Simulation summary

| Compound | Symmetry | Functional | Remark | Result | expt. |
|---|---|---|---|---|---|
| rhombohedral GeTe | - | DFT-PBEsol | without LO-TO splitting | highest optical phonon frequency at Γ 122 cm^-1 | highest zone-centre phonon 127 cm⁻¹ (rhombohedral ferroelectric, Raman scattering) |
| NiAs-type LaI | - | DFT-PBE | - | density of states within about 0.2 eV of the Fermi energy 0.523 states/eV per atom; ⟨vF⟩ 3.603 10⁵ m/s | - |
| tetragonal Nb4VSn2Si | I4/mcm, #140 | DFT (r2SCAN) | - | magnetization M 0.0 μB per atom | - |
| tetragonal LaCuC | P4_2/mmc, #131 | DFT (r2SCAN) | - | crystal density 6.56 g/cm3; formation energy with respect to competing phases 137 meV/atom; cohesive energy of the solid 5.27 eV atom⁻¹; N(EF) 0.34 per eV per atom | - |